{"compound": "AlF3", "space_group": "P21/m", "method": "HSE06", "calculated least direct gap [eV]": 10.21, "lab value": "AlF3 (R-3c): band gap = 11.0 eV (approximate value)"}
{"compound": "sodium bromate", "space_group": "P213", "method": "SCAN", "bulk modulus [GPa]": 36, "lab value": "bulk modulus = 29.96 GPa (cubic, single crystal, 298 K, Hill average of single-crystal constants, adiabatic, ultrasonic pulse)"}
{"compound": "Al6 Cu1 Ni5", "space_group": "Cmmm", "method": "r2SCAN", "nearest neighbours (Ni–Al) [Å]": 2.47, "nearest neighbours (Cu–Al) [Å]": 2.50}
{"compound": "orthorhombic SrCuO2", "method": "r2SCAN", "calculated least direct gap [eV]": 1.14, "lab value": "band gap = 1.42 eV (single crystal, 300 K, polarized absorption)"}
{"compound": "Y3 Zr4", "space_group": "P63/m", "method": "r2SCAN", "remark": "metallic, and in good metals electrons carry most of the heat", "bulk over shear modulus": 2.00, "longitudinal sound speed [km/s]": 4.40, "transverse sound speed [km/s]": 2.41, "mean sound speed [km/s]": 2.69, "Debye temperature [K]": 266, "minimum lattice thermal conductivity [W/(m K)]": 0.57}
{"compound": "Al4 Hf1 Y1", "space_group": "F-43m", "method": "r2SCAN", "field gradient Vzz (Y) [×10²¹ V/m²]": 0.00, "field gradient Vzz (Hf) [×10²¹ V/m²]": 0.00, "field gradient Vzz (Al) [×10²¹ V/m²]": 0.77, "field gradient's asymmetry (Al)": 0.00, "quadrupole coupling size (Al) [MHz]": 2.72, "highest NQR line (Al) [MHz]": 0.816}
{"compound": "Au3Cu2", "space_group": "C2/m", "method": "HSE06", "calculated band gap [eV]": 0.00}
{"compound": "C1 Co1 Fe1 Ge2 Y2", "space_group": "Cm", "method": "r2SCAN", "band centre from the Fermi level (filled shells, Ge 4s) [eV]": -9.18, "electrons per atom (filled shells, Ge 4p)": 3.1, "band centre from the Fermi level (filled shells, Ge 4p) [eV]": -3.19, "electrons per atom (filled shells, C 2p)": 3.3, "band centre from the Fermi level (filled shells, C 2p) [eV]": -4.02}